## RuPd4Al5 (P4/mmm)
r2SCAN meta-GGA results
absorption of a small sphere in water (400 to 700 nm): 30 μm²/μm³
absorption of a small sphere in water (700 to 1350 nm): 4.8 μm²/μm³

## LiMoF7 (lithium molybdenum fluoride) (No. 198), (100) face
HSE06, as a correction to r2SCAN+U+rVV10 results
surface ionisation energy by HSE06: 11.40 eV
surface electron affinity by HSE06 at the most stable face: 6.29 eV

## La2SiTe (No. 166)
r2SCAN+rVV10 results
bulk modulus: 57 GPa

## AuGeSb (No. 216), +2% strain applied along the [110] axis
HSE12s results
theoretical band gap: 0.00 eV

## LuH2O2Cl (No. 11), (010) face, 6.9 Å thin film
optB88-vdW results
surface electron affinity: 2.75 eV

## Na2Ag2ThTe4 (C2/m)
r2SCAN+rVV10 results
mean Bader basin volume (Na): 10.8 Å³
mean Bader basin volume (Ag): 21.9 Å³
mean Bader basin volume (Th): 23.3 Å³
mean Bader basin volume (Te): 43.9 Å³

## Sr2ZnO3 (strontium zinc oxide) (No. 15)
r2SCAN meta-GGA results
nearest neighbours (Zn–O): 1.94 Å
nearest neighbours (Sr–O): 2.45 Å

## In3AsS3 (No. 8), +3% strain applied along the [001] axis
r2SCAN meta-GGA results
lowest optical phonon at the zone centre (negative if imaginary): 34.10 cm⁻¹

## Sr2Bi2O5 (strontium bismuth oxide) (No. 62)
HSE06 hybrid DFT results
net magnetic moment: 0.00 μB/atom

## Sr2AgSi (strontium silver silicide) (No. 160)
r2SCAN+rVV10 results
field gradient Vzz (Ag): 20.3 ×10²¹ V/m²
field gradient's asymmetry (Ag): 0.00
field gradient Vzz (Si): 0.22 ×10²¹ V/m²
field gradient's asymmetry (Si): 0.00

## RbGdZnTe3 (rubidium gadolinium zinc telluride) (No. 63)
r2SCAN+rVV10 results
shear modulus: 12.4 GPa
Young's modulus: 31.6 GPa
Poisson ratio: 0.27
density: 5.60 g/cm³
hydrostatic bulk modulus: 21.3 GPa
universal anisotropy index: 3.7

## intermetallic Sc3Pt4Al (No. 123)
r2SCAN meta-GGA results
mean Bader basin volume (Sc): 10.0 Å³
mean Bader basin volume (Pt): 24.8 Å³
mean Bader basin volume (Al): 5.9 Å³

## calcite LuBO3 (R-3c)
r2SCAN meta-GGA results
volume: 11.3 Å³/atom
observed: volume 11.31 Å³/atom (diffraction)

## Ba4Nb2O9 (barium niobium oxide) (No. 176)
r2SCAN meta-GGA results
distance to the next valence band: 0.00 eV

## ordered LaP0.75Sb0.25 (No. 47), C substituting for P (site 2 of 2), 1 out of 12
r2SCAN meta-GGA results
lattice constant a: 4.341 Å
lattice constant b: 6.183 Å
lattice constant c: 8.778 Å
mean distance from the doped site to its 6 nearest neighbours: 2.994 Å
change in volume per atom: -0.955 %

## HgGa2Se2Te2 (No. 5)
rMGGAC results
theoretical smallest direct gap: 1.764 eV

## CeCuGe (cerium copper germanide) (No. 194), (0001) in-plane biaxial strain of +1.6%
AM05 results
volume: 19.7 Å³/atom
observed: unstrained CeCuGe (P63/mmc): volume 21.28 Å³/atom (diffraction)

## intermetallic PdAgSn6 (No. 2)
DFT (PBEsol) results
lowest optical phonon at the zone centre (negative if imaginary): 18.88 cm⁻¹

## PdSe2 on WS2
HSE06 with r2SCAN's spin-orbit shift results
theoretical lower sheet's gap: 2.04 eV
theoretical upper sheet's gap: 2.25 eV

## alpha-silicon nitride, Ti substituting for Si, growth environment most conducive to this defect, lattice site 6c (0.08, 0.51, 0)
r2SCAN with HSE06 band edges results
formation energy with Fermi level in mid gap: 1.32 eV

## BaIrSb2 (barium iridium antimonide) (No. 63)
r2SCAN+rVV10 results
colour CIELAB (L*): 72
colour CIELAB (a*): 0.00
colour CIELAB (b*): 0.00
colour CIELAB (C*): 0.00

## Tl2TiBr2Cl4 (No. 12)
r2SCAN+rVV10 results
quadrupole coupling size (Cl): 11.9 MHz
highest NQR line (Cl): 6.00 MHz

## TlFeB2O6 (No. 148), constrained to the InFeB2O6 lattice
PBEsol+SOC results
largest spin moment on one atom: 4.017 μB
largest orbital moment on one atom, in size: 0.018 μB

## intermetallic BaAg4Ga2 (No. 65), (131) face
r2SCAN meta-GGA results
surface energy: 0.79 J/m2

## Li8Ti12B32I (No. 166)
r2SCAN meta-GGA results
mean surface energy of the equilibrium shape: 0.51 J/m²
share of the equilibrium shape on its main form of face: 86 %
flatness of the equilibrium shape: 13.42
elongation of the equilibrium shape: 1
sphericity of the equilibrium shape: 0.38

## film of Nb5B6(010) on Cu2O(111)
r2SCAN+rVV10 results
shortest distance across: 2.04 Å
interface dipole: -0.42 eV

## YCu2Ge2 (yttrium copper germanide) (No. 139)
r2SCAN+rVV10, from the Fermi surface results
mean plasma frequency: 4.75 eV

## CsPrS2 (cesium praseodymium sulfide) (No. 194)
r2SCAN+rVV10 results
bulk modulus: 43 GPa

## Sr2Mg4Zn3Al (P-4m2)
r2SCAN meta-GGA results
interband ε2 (3 eV): 9.7
interband ε2 (5 eV): 2.6

## MnZn7 (Fm-3m)
r2SCAN meta-GGA results
formation energy: -0.04 eV/atom

## ScCo2BC (No. 63)
r2SCAN meta-GGA results
field gradient Vzz (C): -1.95 ×10²¹ V/m²
field gradient's asymmetry (C): 0.69

## PbTm2S4 (Pnma)
r2SCAN meta-GGA results
mean Bader basin volume (Pb): 23.9 Å³
mean Bader basin volume (Tm): 14.4 Å³
mean Bader basin volume (S): 28.5 Å³